Simulation summary

PdClF3 (space group P1, #1) by r2SCAN+rVV10 → 4d orbital population per Pd atom (occupied states) 7.9, centroid of the occupied Pd 4d PDOS (EF = 0) -3.15 eV, 3p orbital population per Cl atom (occupied states) 4.8, centroid of the occupied Cl 3p PDOS (EF = 0) -2.29 eV, 2p orbital population per F atom (occupied states) 5.5, centroid of the occupied F 2p PDOS (EF = 0) -4.30 eV
Ti2WTa2 (space group I4mm, #107) by PET-OMat-S (machine-learned potential) → second-order elastic constant C44 21.38 GPa, polycrystalline Poisson's ratio ν (Hill average) 0.425, longitudinal sound velocity vl (polycrystalline) 3.873 km s⁻¹, isotropic aggregate VS 1.399 km s⁻¹, Debye temperature from elastic constants 183.0 K
ScLa4Sb5 (space group I4/mmm, #139) by r2SCAN+rVV10 → E_form -1.38 eV per atom
Ba8NiAu2 (space group C2/m) by DFT (r2SCAN) → partial DOS of Ba 5d states at EF per eV and Ba atom 0.92, partial DOS of Ni 3d states at EF per eV and Ni atom 0.12, partial DOS of Au 5d states at EF per eV and Au atom 0.033
amorphous Si2N2O, Te on Si's site, mean over sites by hybrid DFT (HSE06) (remark: this method missed its lab check in oxides; a learned potential made the glass) → +2 → +1 charge transition level above the valence band top, atoms fixed in the relaxed structure of charge state +2 1.90 eV, vertical charge transition level below the CBM, charge +2 to +1 2.88 eV, -1 → 0 charge transition level above the valence band top, atoms fixed in the relaxed structure of charge state -1 1.93 eV, vertical charge transition level below the CBM, charge -1 to 0 2.75 eV
MgSeO3 (space group Pnma), (001) surface by DFT (r2SCAN) → VBM depth below vacuum 6.68 eV
AgPd2AuF8 (space group P-1) by r2SCAN+rVV10 → largest spin magnetic moment in an atom-centered sphere 0.51 μB
CuPd4Ca2As3 (space group P-4m2, #115) by DFT (r2SCAN) → L* (CIELAB colour) 76, a* 1, yellowness (b*) 5, metric chroma C*ab 5
Na4Pm3SmS8 (space group R-3m) by hybrid DFT (HSE06) (remark: 4f levels left out) → calculated band gap 3.09 eV
TeO2 (space group C2/c, #15), point defect H_i by r2SCAN+rVV10 with HSE06 band edges → zero-phonon line for hole capture in charge state 0 2.63 eV, lattice reorganization energy λ (h⁺ capture, initial q = 0) 1.39 eV, avg. phonon energy (h⁺ capture at q = 0) 44 meV, Huang–Rhys factor (lower bound) for hole capture in the 0 charge state 31.8, classical barrier height Eb for nonradiative h⁺ capture at q = 0 0.28 eV, emission peak energy for radiative hole capture in charge state 0 1.24 eV
Sc3CdN (space group Pm-3m, #221) by PET-OMat-S (machine-learned potential) → frequency of the lowest Γ-point optical mode (negative values denote imaginary frequencies) 133.8 cm-1
CuNa5O2S (space group P4/mmm, #123), point defect Co_Cu, site fraction 1/4 by optB88-vdW → total spin magnetic moment of the cell 2 μB, largest single-site spin moment (m_max) 1.703 μB
AgRbB2Cl8 (space group R-3, #148) by r2SCAN+rVV10 → zz component of the B electric-field-gradient tensor in its principal axis system -0.104 ×10²¹ V/m², EFG asymmetry parameter η at the B site 0.00, magnitude of CQ(B) 0.102 MHz, highest zero-field quadrupole resonance frequency of the B nuclei 0.051 MHz
Ca2Sb2O7 (space group Imma) by DFT (r2SCAN) → ⟨q_Bader⟩(Ca) 1.63 e, ⟨q_Bader⟩(Sb) 3.11 e, ⟨q_Bader⟩(O) -1.36 e
PbCuAsO4 (space group P-1, #2), biaxially strained by +1.5% in the (001) plane by DFT (r2SCAN) → volume 15.6 Å3/atom
Ga2CuMg8 (space group C2/m, #12) by DFT (r2SCAN) → Im ε_inter at ħω = 3 eV 8.3, Im ε_inter at ħω = 5 eV 1.8
Sn2Pd4YLa (space group P-6m2, #187) by DFT (r2SCAN) → reflectivity at 450 nm 36 %, reflectivity at 550 nm 28 %, reflectivity at 633 nm 44 %, reflectivity at 650 nm 51 %
Chevrel phase Mo6CaS8 by DFT (r2SCAN) → wavelength of the reflectance dip 460 nm, dip reflectivity R_dip 38 %
Zn2FeTaO6 (space group P21/m) by r2SCAN+U shifted to the HSE06 gap → lowest photon energy with direct absorption coefficient α_dir ≥ 1 μm⁻¹ 3.88 eV, calculated onset–gap separation (E_onset − E_gap) 0.12 eV, lowest photon energy with direct absorption coefficient α_dir ≥ 10 μm⁻¹ 3.99 eV, α at 589 nm (direct transitions only) 0.00 per μm, theoretical maximum power conversion efficiency of a 0.5 μm thick solar cell from direct absorption 0.2 %
Al2SbAs (space group P-4m2, #115), point defect C_As, Δμ at the growth limit of lowest defect ΔHf by r2SCAN+rVV10 with HSE06 band edges → defect formation energy of the 0 charge state for EF at the valence band edge 2.01 eV, defect formation energy of the -1 charge state for EF at the valence band edge 2.06 eV
Sr2MgPuO6 (space group P21/c) by hybrid DFT (HSE06) → calculated band gap 3.84 eV
K6OTe2 (space group P-3m1) by r2SCAN+rVV10 → calculated smallest valence-to-conduction band separation at the same k-point 2.00 eV, calculated Eg^SOC 1.91 eV
CdI2-type SiS2, at a pressure of 4.5 GPa by r2SCAN+D3(BJ) (remark: without LO-TO splitting) → highest-frequency Γ mode without LO–TO splitting 590 cm-1; vs experiment: SiS2 (bulk chain structure of edge-sharing tetrahedra, Ibam) at ambient pressure: highest zone-centre phonon 630 cm⁻¹ (Raman)
Al3Sr3Si2SbO14 (space group P321, #150), biaxially strained by +0.75% in the (0001) plane by hybrid DFT (HSE06) → calculated lowest direct bandgap 6.005 eV, E(ε) − E(0) 0.901 meV/atom, average in-plane stress (tensile positive) 1.380 GPa